Computed values

| compound | space group | case | expt. | theory | bulk modulus [GPa] |
|---|---|---|---|---|---|
| Ti6SnSb (titanium tin antimonide) | Pm-3, #200 | - | - | GGA-PBE | 117 |
| CrB2 (chromium boride) | P63/mmc, #194 | non-spin-polarized | CrB2 (P6/mmm): bulk modulus 240.2 GPa (single crystal, 300 K, rectangular parallelepiped resonance) | r²SCAN | 278 |
| CdZn2O3 (cadmium zinc oxide) | I-4m2, #119 | - | - | PET-OMAD-S (machine-learned potential) | 129 |
| orthorhombic FeS2 | - | - | bulk modulus 146.5 GPa (powder, high-pressure X-ray diffraction) | PET-MAD-S 1.6 (machine-learned potential) | 150 |